Zr4CuAl in P4/mcc by DFT-r2SCAN → volume 20.0 Å³ per atom
ScHfAg in C2/m by DFT-r2SCAN → volume 20.8 Å³ per atom
C14H14IN3 in P-1 by r²SCAN+rVV10 → electrons per atom (filled shells, C 2p) 2.7, band centre from the valence band top (filled shells, C 2p) -5.47 eV, electrons per atom (filled shells, H 1s) 0.6, band centre from the valence band top (filled shells, H 1s) -6.05 eV, electrons per atom (filled shells, N 2p) 3.0, band centre from the valence band top (filled shells, N 2p) -5.24 eV
B2 ScMg by DFT-r2SCAN → log moment slope with log volume 1.18, hydrostatic bulk modulus 51.8 GPa
CsGdHgSe3 in Cmcm, at 300 K by r²SCAN+rVV10 → cubic forces at classical thermal displacements percent of harmonic 23, four phonon percent of heat carrying phonons scattering 15, tunnelling percent of conductivity 8
double perovskite La2MgZrO6 by DFT-HSE06 → calculated least direct gap 5.94 eV, calculated band gap with spin-orbit coupling 5.95 eV
YAuIn in P63/mmc by DFT-r2SCAN → electrons per atom (filled shells, In 5p) 2.3, band centre from the Fermi level (filled shells, In 5p) -2.89 eV
CoZrBr6 in C2/c by r²SCAN+U+rVV10 → electron mass within layers 5.6 m_e, electron density of states mass 7.7 m_e, effective density of conduction states at 300 K 5.3e+20 per cm³, distance to the next conduction band of its spin 0.15 eV, hole mass 3.9 m_e, hole mass within layers 2.8 m_e
Zr5VSb2 in I4/mcm by DFT-r2SCAN → calculated band gap with spin-orbit coupling 0.00 eV
Sc5CoNi2In2 in P4/mbm by DFT-r2SCAN → plasma frequency 2.36 eV, rms Fermi velocity 2.56 ×10⁵ m/s, resistivity times mean free path 25.1 ×10⁻¹⁶ Ω m², lowest plasma frequency 2.20 eV, highest plasma frequency 2.64 eV, resistivity times mean free path along best axis 23.0 ×10⁻¹⁶ Ω m²
LaMnRuAs2 in I-4m2, 99Ru Mössbauer spectrum by DFT-r2SCAN → isomer shift against Ru metal (Ru) -0.52 mm/s, quadrupole coupling (Ru) 0.39 mm/s, field gradient Vzz (Ru) 5.00 ×10²¹ V/m², field gradient's asymmetry (Ru) 0.10
Ru3Al2Co7 in P3m1 by PET-OMat-S (machine-learned potential) → formation energy -0.01 eV per atom
NbTe4 (niobium tetratelluride) in P4/mcc, (100) surface, 13.0 Å film by HISS+SOC → work function 5.05 eV
Ca5Al2Sb6 in Pbam by r²SCAN+rVV10 → lattice thermal conductivity along a at 300 K by the Boltzmann equation in r2SCAN 1.53 W/(m K), lattice thermal conductivity along b at 300 K by the Boltzmann equation in r2SCAN 1.48 W/(m K), lattice thermal conductivity along c at 300 K by the Boltzmann equation in r2SCAN 2.80 W/(m K), free path beyond which half of the heat is carried at 300 K by the Boltzmann equation in r2SCAN 23.9 nm, mean lattice thermal conductivity with one isotope of each element at 300 K by the Boltzmann equation in r2SCAN 1.96 W/(m K), share of the heat-carrying phonons' scattering that is by four-phonon collisions at 300 K by the Boltzmann equation in r2SCAN 7.2 %; vs experimental value: thermal conductivity 1.5 W/(m K) (polycrystal, 305 K, less the electrons' part)
Ba3SrTa2O9 in P63/mmc, (0001) surface by DFT-r2SCAN → surface ionization energy 3.16 eV
In2B4As3Bi3 in P3m1 by DFT-r2SCAN (remark: without LO-TO splitting) → highest zone-center phonon 635 cm⁻¹
AgScS2 in P3m1 by PET-OMAD-S (machine-learned potential) → volume 20.0 Å³ per atom
hexagonal lanthanum(III) oxide in P-3m1, (Zr_La + Al_La) complex by PBE0 (remark: the host may rearrange around Al_La–Zr_La(+2)) → binding energy (positive if they attract) (Al_La(+1) + Zr_La(+1) → Al_La–Zr_La(+2)) 0.15 eV
DyCuOSe in P4/nmm by DFT-r2SCAN → isochoric specific heat at 298 K 0.278 J/(g K)
Cu3Ag in I4/mmm by DFT-r2SCAN → formation energy 0.10 eV per atom
Zn2Pt2O7 in Fd-3m by DFT-HSE06 → calculated band gap 0.00 eV
LaMgCu2Zn in I-4m2 by DFT-r2SCAN → states at the Fermi level 0.64 per eV per atom
BGO (BGO) by r²SCAN+D3 → elastic constant C33 128 GPa, elastic constant C44 45.1 GPa, elastic constant C66 45.1 GPa; vs experimental value: C44 43.6 GPa (single crystal, 298 K)
GeSi15 in Amm2, neutral Va_Si (site 3 of 11), 32-atom cell, Si-rich by DFT-r2SCAN → formation energy 3.78 eV
MgAu5In4 in P1 by DFT-r2SCAN → mean Bader charge (Mg) 1.60 e, mean Bader charge (Au) -0.87 e, mean Bader charge (In) 0.69 e
ScPdAg in Cmcm by DFT-r2SCAN → permittivity at 633 nm (ε1) 3.1, permittivity at 633 nm (ε2) 14
Cr3Si-type Nb3Sb by DFT (LDA) → calculated band gap 0.00 eV; vs experimental value: band gap 0 eV (A15, a metal, no gap)
cubic niobium(IV) carbide, -0.8% biaxial strain in the (110) plane by SCAN → density of states within about 0.2 eV of the Fermi level 0.348 states/eV per atom, mean Fermi velocity 8.457 10⁵ m/s
CoPt2 in I4/mmm, (103) surface, top layer CoPt2, then CoPt2 by DFT-r2SCAN → moment within spheres of topmost atoms (Pt) 0.25 μB, moment within spheres of topmost atoms (Co) 2.29 μB
Ca2MgRh2Sn3 in Cm by DFT-r2SCAN → mean Bader basin volume (Ca) 14.4 Å³, mean Bader basin volume (Mg) 8.1 Å³, mean Bader basin volume (Rh) 27.5 Å³, mean Bader basin volume (Sn) 28.3 Å³
BaHgIn2Te4 in P4/nbm by r²SCAN+rVV10 → volume 33.7 Å³ per atom
In2Sb2S3Te3 in R3m by r²SCAN+D3(BJ) → formation energy -0.41 eV per atom